Computed values

Compound & Space group & System & Functional & Remark & Result & expt. \\
\hline
WMo3S8 & P-6m2 & +1.5% uniaxial strain along [11-20] & PBE+D3(BJ) & - & hole mass (harmonic mean over directions) 0.682 m_e; energy relative to the unstrained cell 2.575 meV/atom; uniaxial stress, positive in tension 3.209 GPa & - \\
Li$_8$SiGeO$_8$ & Amm2, no. 38 & -0.8% uniaxial strain along [010] & DFT (PBEsol) & doubtful & hole mass (harmonic mean over directions) 3.157 m_e & - \\
HfSiC$_2$ & P$\bar{4}$m2, no. 115 & - & DFT (PBEsol) & - & bulk modulus 176 GPa & - \\
In2GaAsSb2 & I-4m2 & - & PET-OMat-S (machine-learned potential) & - & lowest optical phonon at the zone centre (negative if imaginary) 43.42 cm⁻¹ & - \\
InSn$_2$Br$_5$ (indium tin bromide) & I4/mcm, no. 140 & - & r²SCAN+rVV10 & - & density 5.12 g/cm³; energy above competing phases 0 meV/atom; cohesive energy 2.94 eV/atom & - \\
LaNI & C2/m & - & r²SCAN+rVV10 & - & calculated band gap 0.81 eV & - \\
CsGa$_2$F$_7$ (cesium gallium fluoride) & P4/mmm, no. 123 & - & r2SCAN meta-GGA & - & volume 15.0 Å³ per atom & - \\
RhNaCs$_2$F$_6$ & R$\bar{3}$m & - & r²SCAN+rVV10 & - & energy of formation -2.69 eV per atom & - \\
Si with 5% Ge, doped with 10^19.55 cm⁻³ B, grown at 575 °C & - & - & r²SCAN & - & log10 of the holes per cm³ 19.55; supersaturation 0.288 eV & - \\
TcBr3 & Pmmn & - & r²SCAN+rVV10 & - & density 5.15 g/cm³ & - \\
Mn$_3$GeS$_4$ & I4/mmm, no. 139 & - & r²SCAN+rVV10 & - & largest atomic moment 4.30 μB; magnetisation 0.00 T; lead of parallel spins over the best other order -102 meV per magnetic atom & - \\
PbSn$_2$O$_6$ (lead tin oxide) & Cm, no. 8 & - & HSE06 hybrid DFT & - & calculated least direct gap 2.22 eV & - \\
TlInTe$_2$ (thallium indium telluride) & I$\bar{4}$m2, no. 119 & - & HSE06 hybrid DFT & - & calculated least direct gap 1.36 eV & - \\
Zr4Fe6Ge7 & Im-3m & - & DFT (PBEsol) & the magnetic order is undecided & net moment 0.10 μB per atom & - \\
C15 ZrMo$_2$ & Fd$\bar{3}$m, no. 227 & - & DFT (PBEsol) & - & lowest optical phonon at the zone centre (negative if imaginary) 170.8 cm⁻¹; electron-phonon coupling constant λ 0.294; electrons' mean free path at 300 K 9.439 nm & - \\
ZnAl$_2$ intermetallic & P$\bar{3}$m1, no. 164 & (10$\bar{1}$0) facet, 7.3 Å film & PBE+D3 & - & calculated band gap 0.00 eV & - \\
Cd$_2$HgSSe$_2$ & I$\bar{4}$m2, no. 119 & - & HSE06@PBE & - & calculated smallest direct gap 0.929 eV & - \\
CuBeInS$_3$ (copper beryllium indium sulfide) & P6$_1$, no. 169 & - & r2SCAN meta-GGA & - & calculated band gap 1.39 eV & - \\
bcc K & - & - & r²SCAN+rVV10 & - & density 0.87 g/cm³; cohesive energy 0.92 eV/atom; states at Fermi level 0.715 per eV per atom & density = 0.862 g/cm³ (at STP), cohesive energy = 90 kJ/mol \\
PbTiO$_3$ (lead titanium oxide) & P4mm, no. 99 & - & r2SCAN meta-GGA & - & volume 12.9 Å³ per atom & volume = 12.66 Å³/atom (90 K, diffraction) \\
Cs$_6$PtSeI$_2$ & P4/nmm, no. 129 & - & r²SCAN+rVV10 & - & density 4.74 g/cm³; energy above competing phases 55 meV/atom; cohesive energy 2.74 eV/atom & - \\
Li$_2$CdGeTe$_4$ & I$\bar{4}$2m, no. 121 & - & perturbation theory (r²SCAN) & - & electronic permittivity, as AMSET was given it 7.3 & - \\
HfZr3 & Pm-3m & - & r²SCAN+rVV10 & - & calculated band gap 0.00 eV & - \\
ordered HgSe$_{0.75}$S$_{0.25}$ & P$\bar{4}$3m, no. 215 & - & DFT (PBE) & - & volume 29.6 Å³ per atom & - \\